Computed values

Q: What does r²SCAN+rVV10 give for Zn2TeS [Cm]?
A: The modulus of elasticity in shear is 30 GPa and the modulus of elasticity is 77 GPa.

Task: estimate the r²SCAN+rVV10 result for orthorhombic GaBa2Ge [Amm2, no. 38].
Answer: modulus of elasticity in shear 19 GPa and modulus of elasticity 47 GPa

Q: What does r2SCAN give for orthorhombic GaInCa3 [Cmcm, no. 63]?
A: The modulus of elasticity in shear is 18.7 GPa, the modulus of elasticity is 46.5 GPa, the Poisson ratio is 0.24, the ρ is 3.41 g/cm^3, the incompressibility K is 30.0 GPa and the Ranganathan–Ostoja-Starzewski anisotropy index is 1.7.

Task: estimate the r2SCAN result for tetragonal PdNi2Sc2 [P4/mbm, no. 127].
Answer: modulus of elasticity in shear 35.7 GPa, modulus of elasticity 97.7 GPa, Poisson ratio 0.37, ρ 6.68 g/cm^3, incompressibility K 123 GPa and Ranganathan–Ostoja-Starzewski anisotropy index 0.48

Task: estimate the r2SCAN result for tetragonal Cd2Au4Ca [I4/mmm, no. 139].
Answer: modulus of elasticity in shear 25.8 GPa, modulus of elasticity 71.0 GPa, Poisson ratio 0.38, ρ 12.3 g/cm^3, incompressibility K 94.9 GPa and Ranganathan–Ostoja-Starzewski anisotropy index 0.69

Q: What does r2SCAN give for monoclinic Sc2MnSe4 [C2/m, no. 12]?
A: The modulus of elasticity in shear is 31.5 GPa, the modulus of elasticity is 79.5 GPa, the Poisson ratio is 0.26, the ρ is 4.74 g/cm^3, the incompressibility K is 55.7 GPa and the Ranganathan–Ostoja-Starzewski anisotropy index is 0.34.

Q: What does r2SCAN give for tetragonal W5Ta3 [P4/mmm, no. 123]?
A: The modulus of elasticity in shear is 113 GPa, the modulus of elasticity is 299 GPa, the Poisson ratio is 0.32, the ρ is 18.3 g/cm^3, the incompressibility K is 273 GPa and the Ranganathan–Ostoja-Starzewski anisotropy index is 0.08.

Task: estimate the r2SCAN result for tetragonal IrRuCaB2 [I-4m2, no. 119].
Answer: modulus of elasticity in shear 60.4 GPa, modulus of elasticity 152 GPa, Poisson ratio 0.26, ρ 7.65 g/cm^3, incompressibility K 94.2 GPa and Ranganathan–Ostoja-Starzewski anisotropy index 4.3

Task: estimate the r2SCAN result for monoclinic RuBi2O5 [P2_1/c, no. 14].
Answer: modulus of elasticity in shear 31.7 GPa, modulus of elasticity 83.4 GPa, Poisson ratio 0.31, ρ 8.44 g/cm^3, incompressibility K 73.6 GPa and Ranganathan–Ostoja-Starzewski anisotropy index 0.97

Q: What does r2SCAN give for orthorhombic Nb2Hf3B6 [Cmmm, no. 65]?
A: The modulus of elasticity in shear is 202 GPa, the modulus of elasticity is 473 GPa, the Poisson ratio is 0.17, the ρ is 10.3 g/cm^3, the incompressibility K is 239 GPa and the Ranganathan–Ostoja-Starzewski anisotropy index is 0.11.

Q: What does r²SCAN+U give for Ni2MnTiO6 [R3]?
A: The modulus of elasticity in shear is 104 GPa and the modulus of elasticity is 268 GPa.

Task: estimate the r2SCAN result for SrIn2Ga2 [I4/mmm].
Answer: modulus of elasticity in shear 24.4 GPa, modulus of elasticity 62.9 GPa, Poisson ratio 0.29, ρ 6.15 g/cm^3, incompressibility K 49.4 GPa and Ranganathan–Ostoja-Starzewski anisotropy index 0.64

Task: estimate the r2SCAN result for monoclinic Al5Pt6Mn [C2/m, no. 12].
Answer: modulus of elasticity in shear 58.7 GPa, modulus of elasticity 160 GPa, Poisson ratio 0.36, ρ 13 g/cm^3, incompressibility K 195 GPa and Ranganathan–Ostoja-Starzewski anisotropy index 2.7

Task: estimate the r2SCAN result for triclinic ZrHf3O [P-1, no. 2].
Answer: modulus of elasticity in shear 75 GPa and modulus of elasticity 191 GPa

Task: estimate the r²SCAN+rVV10 result for cubic SnCuRhZr [F-43m, no. 216].
Answer: modulus of elasticity in shear 30 GPa and modulus of elasticity 86 GPa

Q: What does r2SCAN give for monoclinic GaYBa2O5 [P2_1/c, no. 14]?
A: The modulus of elasticity in shear is 45.4 GPa, the modulus of elasticity is 115 GPa, the Poisson ratio is 0.26, the ρ is 5.73 g/cm^3, the incompressibility K is 74.9 GPa and the Ranganathan–Ostoja-Starzewski anisotropy index is 0.75.

Task: estimate the r2SCAN result for Ca2Si [Fm-3m].
Answer: modulus of elasticity in shear 27 GPa and modulus of elasticity 66 GPa

Q: What does r2SCAN give for ScZrAu2Zn2 [P-3m1]?
A: The modulus of elasticity in shear is 40.1 GPa, the modulus of elasticity is 108 GPa, the Poisson ratio is 0.34, the ρ is 10.3 g/cm^3, the incompressibility K is 105 GPa and the Ranganathan–Ostoja-Starzewski anisotropy index is 1.4.

Task: estimate the r2SCAN result for monoclinic ordered Sr1.25Ca0.75Si [Pm, no. 6].
Answer: modulus of elasticity in shear 23.1 GPa, modulus of elasticity 56.8 GPa, Poisson ratio 0.23, ρ 2.99 g/cm^3, incompressibility K 35.3 GPa and Ranganathan–Ostoja-Starzewski anisotropy index 0.17

Q: What does r2SCAN give for trigonal Mg2Li7 [P-31m, no. 162]?
A: The modulus of elasticity in shear is 7 GPa and the modulus of elasticity is 19 GPa.

Task: estimate the r²SCAN+rVV10 result for cubic TcTl2Cl6 [Fm-3m, no. 225].
Answer: modulus of elasticity in shear 11.4 GPa, modulus of elasticity 29.7 GPa, Poisson ratio 0.30, ρ 5.19 g/cm^3, incompressibility K 24.5 GPa and Ranganathan–Ostoja-Starzewski anisotropy index 0.43

Task: estimate the r2SCAN result for monoclinic Sc2Se3O10 [P2_1/c, no. 14].
Answer: modulus of elasticity in shear 30.7 GPa, modulus of elasticity 76.9 GPa, Poisson ratio 0.25, ρ 3.66 g/cm^3, incompressibility K 49.1 GPa and Ranganathan–Ostoja-Starzewski anisotropy index 0.92

Task: estimate the r2SCAN result for orthorhombic CoZr3 [Cmcm, no. 63].
Answer: modulus of elasticity in shear 40.0 GPa, modulus of elasticity 106 GPa, Poisson ratio 0.32, ρ 6.93 g/cm^3, incompressibility K 99.5 GPa and Ranganathan–Ostoja-Starzewski anisotropy index 0.15
Measurements on it find a density of 7.07 g/cm³ (PuBr3 (BRe3) type).

Q: What does r2SCAN give for Cu3Sn [P63/mmc]?
A: The modulus of elasticity in shear is 45 GPa and the modulus of elasticity is 119 GPa.
Experimentally, Cu3Sn (Cmcm) has a Young's modulus of 108.3 GPa (polycrystal, static compression test). Experimentally, Cu3Sn (Pmmn) has a shear modulus of 46.7 GPa (ultrasonic pulse-echo).